Simulation summary

Calculations on Fe2V3O8 (Cmc21) with r2SCAN+U+rVV10 yield a mean atomic volume of 11 A^3/atom.
Calculations on BaPa2O6 (P4/mmm, No. 123) with GGA-PBEsol yield a mean atomic volume of 18 A^3/atom.
With RPBE, we obtain for titanium nitride a mean atomic volume of 10 A^3/atom. In the lab, TiN (Fm-3m) shows a volume of 9.51 Å³/atom (diffraction).
With GGA-PBEsol, we obtain for HgS (P63/mmc) a DOS within ~0.2 eV of EF of 0.229 states/eV per atom, an avg. Fermi velocity vF of 4.308 10⁵ m/s and a total energy per atom referenced to the zinc-blende (B3) structure of 210.0 meV atom⁻¹.
Calculations on CsAgAu2S2 (C2/m, No. 12) with HSE yield a calculated bandgap energy of 2.3 eV.
With LDA, we obtain for W2MoSiGe5 (C2, No. 5) a ΔEf of -0.1 eV per atom.
Calculations on CaSnTe2 (Pm, No. 6) with r2SCAN+rVV10 yield a frequency of the lowest Γ-point optical mode of 20 cm-1 and a highest Γ-point phonon frequency including LO–TO splitting of 181 cm-1.
Calculations on BaAg4PbS4 (P-3m1) with HSE yield a ΔEf of -0.7 eV per atom.